Crystal; Symmetry; System; experiment; Method; Result
monoclinic Hf3Zr2NbN6; C2/m, no. 12; -; -; r²SCAN; volume per atom 11.6 A^3/atom
cubic HoCu4Cd; F-43m, no. 216; -; volume 15.75 Å³/atom (diffraction); r²SCAN; volume per atom 15.1 A^3/atom
rhombohedral ordered K0.5Na0.5Cl; R-3m, no. 166; -; K0.5Na0.5Cl (alloy, Fm-3m): density 2.0538 g/cm³ (X-ray density from lattice constant); r²SCAN+rVV10; "ρ 2.15 g/cm^3; ΔE vs. competing phases 18 meV per atom; crystal binding energy relative to isolated atoms 3.37 eV atom⁻¹"
Sc2S3; R-3; -; Sc2S3 (Fddd): band gap 2.8 eV; HSE06; calculated bandgap 2.45 eV
tetragonal PdAuZn; I4mm, no. 107; +2.25% biaxial strain parallel to (001), zero out-of-plane strain; -; HSE06; calculated bandgap 0.00 eV
YHfZr2; P4/mmm; -; -; PET-OMat-S (machine-learned potential); min. optical phonon freq. at Γ (imag. as negative) 69.11 cm^-1
trigonal Mg3GeTe; P3m1, no. 156; -; -; HSE06 with spin-orbit coupling where it matters, over all directions; CBM effective mass 0.28 m0
NaYIn2I6; R3; -; -; LDA; volume per atom 38.5 A^3/atom
tetragonal ScZrTi2P2(100) slab; I4mm, no. 107; 5.5 Å thick layer; -; r²SCAN; work function φ 3.54 eV
tetragonal TiNi2Cu; I-4m2, no. 119; -; -; SevenNet-l3i5 (machine-learned potential); min. optical phonon freq. at Γ (imag. as negative) 178.8 cm^-1
tetragonal SrAg4; I4/mmm, no. 139; -; -; PET-OMAD-S (machine-learned potential); bulk modulus B 59 GPa
triclinic AgCu2PuCl8; P-1, no. 2; -; -; r²SCAN+rVV10; "energy above the convex hull 62 meV per atom; crystal binding energy relative to isolated atoms 3.43 eV atom⁻¹; ρ 4.32 g/cm^3; energy of formation including the spin-orbit interaction -1.298 eV atom⁻¹"